Experimental results

| composition | cell volume [Å³], measured |
|---|---|
| SbH3OF6 (I213, 88 atoms per cell, diffraction) | 1036 |
| AgCoF3 (Pm-3m, Z = 1, powder) | 63.19 |